r²SCAN+rVV10 gives SnSc4Te3 (I4/mmm, tetragonal) a shear modulus of 39.9 GPa, a Young's modulus of 100 GPa, a Poisson's ratio (μ) of 0.26, a crystallographic density Dx of 5.61 g/cm³, a bulk modulus of elasticity of 68.2 GPa and a Ranganathan–Ostoja-Starzewski anisotropy index of 1.3.
r²SCAN gives Zn4Pd3 (R-3, rhombohedral) a shear modulus of 27 GPa and a Young's modulus of 78 GPa.
r²SCAN gives YSc2MgCu4 (R-3m) a shear modulus of 35.4 GPa, a Young's modulus of 92.1 GPa, a Poisson's ratio (μ) of 0.30, a crystallographic density Dx of 5.38 g/cm³, a bulk modulus of elasticity of 74.9 GPa and a Ranganathan–Ostoja-Starzewski anisotropy index of 0.58.
r²SCAN+U predicts that WLaBa2O6 (P21/c, monoclinic) has a shear modulus of 43.6 GPa, a Young's modulus of 118 GPa, a Poisson's ratio (μ) of 0.35, a crystallographic density Dx of 7.17 g/cm³, a bulk modulus of elasticity of 128 GPa and a Ranganathan–Ostoja-Starzewski anisotropy index of 0.70.
r²SCAN+rVV10 gives Ag3CsSe2 (C2/m, monoclinic) a shear modulus of 15 GPa and a Young's modulus of 38 GPa.
r²SCAN+rVV10 predicts that Ta2ScS6 (C2/m, monoclinic) has a shear modulus of 28.6 GPa, a Young's modulus of 69.6 GPa, a Poisson's ratio (μ) of 0.22, a crystallographic density Dx of 5.35 g/cm³, a bulk modulus of elasticity of 32.3 GPa and a Ranganathan–Ostoja-Starzewski anisotropy index of 4.7.
r²SCAN gives Pt5AgAs (P4/mmm) a shear modulus of 55.6 GPa, a Young's modulus of 153 GPa, a Poisson's ratio (μ) of 0.38, a crystallographic density Dx of 17 g/cm³, a bulk modulus of elasticity of 206 GPa and a Ranganathan–Ostoja-Starzewski anisotropy index of 0.67.
r²SCAN gives YAG (Y3Al5O12) (Ia-3d) a shear modulus of 113 GPa, a Young's modulus of 283 GPa, a Poisson's ratio (μ) of 0.25, a crystallographic density Dx of 4.55 g/cm³, a bulk modulus of elasticity of 187 GPa and a Ranganathan–Ostoja-Starzewski anisotropy index of 0.00. As measured, it has a shear modulus of 115.7 GPa (ceramic), a Young's modulus of 282 GPa (garnet, single crystal), a Poisson's ratio of 0.25 (single crystal, 295 K, from measured single-crystal elastic constants), a density of 4.56 g/cm³ (garnet, 300 K) and a bulk modulus of 180 GPa.
r²SCAN+U predicts that NiV(BO3)2 (P-1) has a shear modulus of 91.0 GPa, a Young's modulus of 235 GPa, a Poisson's ratio (μ) of 0.29, a crystallographic density Dx of 4.30 g/cm³, a bulk modulus of elasticity of 178 GPa and a Ranganathan–Ostoja-Starzewski anisotropy index of 0.81.
r²SCAN predicts that VCr2Si (Ama2) has a shear modulus of 156 GPa, a Young's modulus of 370 GPa, a Poisson's ratio (μ) of 0.19, a crystallographic density Dx of 6.46 g/cm³, a bulk modulus of elasticity of 197 GPa and a Ranganathan–Ostoja-Starzewski anisotropy index of 0.04.
r²SCAN gives Ga7AuBa2 (P4mm, tetragonal) a shear modulus of 31.4 GPa, a Young's modulus of 79.7 GPa, a Poisson's ratio (μ) of 0.27, a crystallographic density Dx of 7.09 g/cm³, a bulk modulus of elasticity of 57.6 GPa and a Ranganathan–Ostoja-Starzewski anisotropy index of 0.14.
r²SCAN gives corundum-type Rh2O3 a shear modulus of 112 GPa, a Young's modulus of 293 GPa, a Poisson's ratio (μ) of 0.31, a crystallographic density Dx of 7.97 g/cm³, a bulk modulus of elasticity of 250 GPa and a Ranganathan–Ostoja-Starzewski anisotropy index of 0.71. Experimentally, it has a density of 8.2 g/cm³ (rhombohedral).
r²SCAN gives MgLaB12 (P4/mmm, tetragonal) a shear modulus of 60.6 GPa, a Young's modulus of 162 GPa, a Poisson's ratio (μ) of 0.34, a crystallographic density Dx of 3.46 g/cm³, a bulk modulus of elasticity of 167 GPa and a Ranganathan–Ostoja-Starzewski anisotropy index of 15.
r²SCAN+U gives IrNiO4 (I41md, tetragonal) a shear modulus of 89.5 GPa, a Young's modulus of 234 GPa, a Poisson's ratio (μ) of 0.31, a crystallographic density Dx of 8.63 g/cm³, a bulk modulus of elasticity of 200 GPa and a Ranganathan–Ostoja-Starzewski anisotropy index of 2.4.
r²SCAN+rVV10 predicts that InPTe4 (P-42c) has a shear modulus of 6.0 GPa, a Young's modulus of 15.9 GPa, a Poisson's ratio (μ) of 0.33, a crystallographic density Dx of 4.90 g/cm³, a bulk modulus of elasticity of 15.2 GPa and a Ranganathan–Ostoja-Starzewski anisotropy index of 8.0.
r²SCAN+U gives CaCoS2O8 (C2/m, monoclinic) a shear modulus of 33.5 GPa, a Young's modulus of 85.8 GPa, a Poisson's ratio (μ) of 0.28, a crystallographic density Dx of 3.26 g/cm³, a bulk modulus of elasticity of 60.0 GPa and a Ranganathan–Ostoja-Starzewski anisotropy index of 1.0.
r²SCAN gives AlFeSi (Cmce, orthorhombic) a shear modulus of 82 GPa and a Young's modulus of 197 GPa.
r²SCAN gives LaBaON (Pmc21, orthorhombic) a shear modulus of 13.4 GPa, a Young's modulus of 37.4 GPa, a Poisson's ratio (μ) of 0.39, a crystallographic density Dx of 5.41 g/cm³, a bulk modulus of elasticity of 49.8 GPa and a Ranganathan–Ostoja-Starzewski anisotropy index of 3.5.
r²SCAN gives HfTiTc (I4mm) (no spin) a shear modulus of 55.3 GPa and a Young's modulus of 148 GPa.
r²SCAN predicts that LuRh4B4 (P42/nmc) has a shear modulus of 99.5 GPa, a Young's modulus of 263 GPa, a Poisson's ratio (μ) of 0.32, a crystallographic density Dx of 10.1 g/cm³, a bulk modulus of elasticity of 249 GPa and a Ranganathan–Ostoja-Starzewski anisotropy index of 0.47.
r²SCAN predicts that Ru2YCaSi4 (Pm, monoclinic) has a shear modulus of 59.8 GPa, a Young's modulus of 155 GPa, a Poisson's ratio (μ) of 0.30, a crystallographic density Dx of 5.16 g/cm³, a bulk modulus of elasticity of 127 GPa and a Ranganathan–Ostoja-Starzewski anisotropy index of 0.61.
r²SCAN+rVV10 gives C5H7N5O6 (P-1, triclinic) a shear modulus of 10.9 GPa, a Young's modulus of 28.9 GPa, a Poisson's ratio (μ) of 0.32, a crystallographic density Dx of 1.94 g/cm³, a bulk modulus of elasticity of 21.7 GPa and a Ranganathan–Ostoja-Starzewski anisotropy index of 9.1.
r²SCAN gives W2Ta (Fd-3m, cubic) a shear modulus of 95 GPa and a Young's modulus of 255 GPa.
r²SCAN+U gives Ti2V(PO4)3 (R3c) a shear modulus of 65 GPa and a Young's modulus of 169 GPa.
r²SCAN predicts that Pt5Ca (P6/mmm, hexagonal) has a shear modulus of 78 GPa and a Young's modulus of 206 GPa.
r²SCAN+U predicts that Fe9Al7O24 (P1) has a shear modulus of 87 GPa and a Young's modulus of 228 GPa.
r²SCAN gives B2 IrSc (Pm-3m, cubic) a shear modulus of 84.0 GPa, a Young's modulus of 218 GPa, a Poisson's ratio (μ) of 0.30, a crystallographic density Dx of 11.9 g/cm³, a bulk modulus of elasticity of 181 GPa and a Ranganathan–Ostoja-Starzewski anisotropy index of 0.05.
r²SCAN predicts that Sc5Ge3S (P63/mcm, hexagonal) has a shear modulus of 69.0 GPa, a Young's modulus of 166 GPa, a Poisson's ratio (μ) of 0.21, a crystallographic density Dx of 4.58 g/cm³, a bulk modulus of elasticity of 92.4 GPa and a Ranganathan–Ostoja-Starzewski anisotropy index of 0.20.
r²SCAN+rVV10 gives SnY5Te5 (C2/m, monoclinic) a shear modulus of 33.3 GPa, a Young's modulus of 82.2 GPa, a Poisson's ratio (μ) of 0.24, a crystallographic density Dx of 5.74 g/cm³, a bulk modulus of elasticity of 51.6 GPa and a Ranganathan–Ostoja-Starzewski anisotropy index of 1.1.
r²SCAN+rVV10 gives Mn3AsPo2 (I4/mmm, tetragonal) a shear modulus of 15 GPa and a Young's modulus of 37 GPa.
r²SCAN predicts that AuAc3O6 (P2/m, monoclinic) has a shear modulus of 48.6 GPa, a Young's modulus of 128 GPa, a Poisson's ratio (μ) of 0.31, a crystallographic density Dx of 9.51 g/cm³, a bulk modulus of elasticity of 110 GPa and a Ranganathan–Ostoja-Starzewski anisotropy index of 0.83.
r²SCAN gives In4Nd3Li2 (C2/m, monoclinic) a shear modulus of 35 GPa and a Young's modulus of 86 GPa.